PbV2O6 (lead(II) metavanadate) (space group C2/m, no. 12) was studied in hybrid DFT (HSE06), where its calculated band gap equals 2.9 eV. Experimentally, PbV2O6 (Pnma) has a band gap of 2.6 eV.
HfSe2I2 (space group C2/m, no. 12) was studied in r²SCAN+rVV10, where its ρ_calc equals 6.09 g/cm^3, its E_compound − E_competing phases equals 17 meV/atom and its atomisation energy per atom equals 3.96 eV per atom.
Within r²SCAN+U, CrF2 (space group C2/c) is found to have a net spin moment of 0.0 μB/atom.
Rb2LiNiO4 (space group I-4, no. 82) was studied in DFT (r2SCAN), where its site magnetic moment (max.) equals 2.10 Bohr magnetons, its μ_0M_s equals 0.00 T and its energy of the lowest non-ferromagnetic order relative to the ferromagnetic state equals -26 meV per magnetic atom.